First-principles data

Task: estimate the HSE06 hybrid DFT result for Cs₃Fe₂Cl₉ in P6₃/mmc.
Answer: magnitude of the largest Fe magnetic moment within atomic spheres 4.05 μB and magnitude of the largest Cl magnetic moment within atomic spheres 0.14 μB
Experiment gives it an ordered moment of 4.23 μB (hexagonal, for Fe, 1.6 K, powder neutron diffraction).

Task: estimate the HSE06 hybrid DFT result for Cs₂NbCl₂F₄ in C2/m.
Answer: magnitude of the largest Nb magnetic moment within atomic spheres 0.47 μB